Calculated properties

According to DFT (r2SCAN), TaWCr4 in F-43m has a shear modulus G of 76.9 GPa, a tensile modulus of 211 GPa, a Poisson's ratio of 0.37, a D_calc of 11.9 g cm⁻³, a bulk modulus of 276 GPa and a universal anisotropy index A^U of 0.58.

According to DFT (r2SCAN), Pd4Pt2Sn in C2/m has a palladium 4d occupation number per atom of 9.3, a DOS-weighted average of E − EF over occupied Pd 4d states of -2.80 eV, a platinum 5d occupation number per atom of 9.0, a DOS-weighted average of E − EF over occupied Pt 5d states of -3.01 eV, a tin 5s occupation number per atom of 1.3 and a DOS-weighted average of E − EF over occupied Sn 5s states of -8.40 eV.

According to DFT (r2SCAN), HfGeS in P4/nmm has a resistivity ρ at 300 K of 21.0 μΩ cm.

According to DFT (r2SCAN), Sn2GeF6 in P-1 has a maximum phonon wavenumber of 555 1/cm, a frequency of the uppermost LO branch as q → 0 of 555 1/cm, an average phonon frequency ⟨ω⟩ of 202 1/cm, an equivalent Debye temperature for the first phonon frequency moment of 388 K, a largest phonon DOS gap of 41 1/cm and a vibrational energy at 0 K of 37.6 meV/atom.

At the DFT (r2SCAN) level, Pd2Cu3Ag2 in C2/m shows a ħω_p of 6.06 eV, a root-mean-square Fermi velocity of 8.37 ×10⁵ m/s, a bulk resistivity × electron mean free path of 11.8 ×10⁻¹⁶ Ω m², a minimum plasma frequency of 5.32 eV, an ωp,max of 6.80 eV and a best-axis ρλ of 10.1 ×10⁻¹⁶ Ω m².

According to DFT (r2SCAN), GdNi2Sn in P63/mmc has a largest local moment of 7.08 μ_B, a volume magnetization μ0M of 1.18 T, an absolute DOS spin polarization at EF of 10 % and an energetic preference for ferromagnetism over the lowest-lying alternative ordering of 5 meV per magnetic atom.

According to hybrid DFT (HSE06), KLiPdO2 in C2/m has a formation energy per atom of -1.16 eV/atom.

At the r2SCAN+rVV10 level, SrCuBiSb in P4/nmm shows an EFG tensor eigenvalue Vzz for Sr of 0.52 ×10²¹ V/m², a (Vxx − Vyy)/Vzz at the Sr site of 0.00, an absolute value of the nuclear quadrupole coupling constant of strontium of 3.82 MHz, a frequency of the uppermost Sr NQR line of 0.637 MHz, an EFG tensor eigenvalue Vzz for Cu of -0.40 ×10²¹ V/m² and a (Vxx − Vyy)/Vzz at the Cu site of 0.00.

At the r2SCAN with HSE06 band edges level, Be_B in Lu3B5O12 in Pmna (site multiplicity 8, Wyckoff letter i, coordinates 0.2, 0.47, 0.85) (remark: further charges may be stable) shows a number of unpaired spins in charge state 0 of 1 and a number of unpaired spins in charge state -1 of 0.00.

According to DFT (r2SCAN), Nowotny–Juza LiMgAs has a mean energy of the longitudinal polar phonons of 41 meV.

According to hybrid DFT (HSE06), Cs4Cu4Te3Se in Cm has a calculated Eg (direct) of 2.571 eV.

At the DFT (r2SCAN) level, Zr6MnAg in I4/mmm shows a bulk modulus B0 of 94 GPa.

At the DFT (r2SCAN) level, Sc2CoNi in Fm-3m shows an Im ε_inter at ħω = 3 eV of 11 and an Im ε_inter at ħω = 5 eV of 8.6.

According to DFT (r2SCAN), CsCo2Se2 in I4/mmm has a shear modulus G of 26.5 GPa, a tensile modulus of 65.1 GPa, a Poisson's ratio of 0.23, a D_calc of 5.81 g cm⁻³, a bulk modulus of 39.2 GPa and a universal anisotropy index A^U of 0.10.

According to DFT (r2SCAN), Pd2AgZn in P4/mmm (remark: doubtful) has a Fermi-surface average of vF of 10.24 10⁵ m/s.

At the DFT (r2SCAN) level, Ca2MgIn9 in P4/mmm shows a ⟨q_Bader⟩(Ca) of 1.31 e, a ⟨q_Bader⟩(Mg) of 1.48 e and a ⟨q_Bader⟩(In) of -0.45 e.

At the hybrid DFT (HSE06) level, CdZn4S5 in R3m shows a calculated bandgap energy of 2.72 eV. Experiment gives CdZn4S5 (alloy, F-43m) a band gap of 3.25 eV (film, 190 nm, optical absorption).

According to DFT-PBEsol, Ta2Hf2GeSi in P4mm has a DOS near EF (about ±0.2 eV) of 0.622 states/eV per atom.

According to r2SCAN+rVV10, hexagonal beryllium oxide (10-10) grown on cubic ruthenium aluminide (100) (remark: this method missed its lab check) has an out-of-plane high-frequency dielectric constant of the film of 2.95.

At the r2SCAN+rVV10 shifted to the HSE06 gap level, hexagonal perovskite cesium copper trichloride in P6122 shows a refractive index at 589 nm (E ⊥ c) of 1.87 and a RI at 589 nm (along c) of 1.91. In experiments on it, the refractive index is 1.75 (powder, at 589 nm, in the basal plane, grain immersion) and the refractive index is 1.885 (powder, at 589 nm, along c, grain immersion).

At the DFT (r2SCAN) level, Pd2Te in Pnma shows a D_calc of 9.89 g cm⁻³, a cohesive energy of 3.80 eV/atom and a D(EF) of 0.49 per eV per atom.

At the hybrid DFT (HSE06) level, a random solid solution of Y4.5In1.5WO12 in R-3 shows a calculated bandgap energy of 4.54 eV.

At the DFT (r2SCAN) level, GdPd2Si2 in I4/mmm shows a phonon contribution to the Helmholtz free energy (T = 50 K) of 34 meV/atom, a phonon contribution to the Helmholtz free energy (T = 100 K) of 31 meV/atom, a phonon contribution to the Helmholtz free energy (T = 200 K) of 12 meV/atom, a phonon contribution to the Helmholtz free energy (T = 298 K) of -16 meV/atom, a phonon contribution to the Helmholtz free energy (T = 600 K) of -146 meV/atom and a phonon contribution to the Helmholtz free energy (T = 1000 K) of -378 meV/atom.

According to DFT (r2SCAN), BaCaCuO3 in C2/m (at 600 K) has an upper cut-off frequency enclosing 50% of the integrated spectral thermal conductivity κ(ω) for 100 nm grains of 74 1/cm and an upper cut-off frequency enclosing 90% of the integrated spectral thermal conductivity κ(ω) for 100 nm grains of 320 1/cm.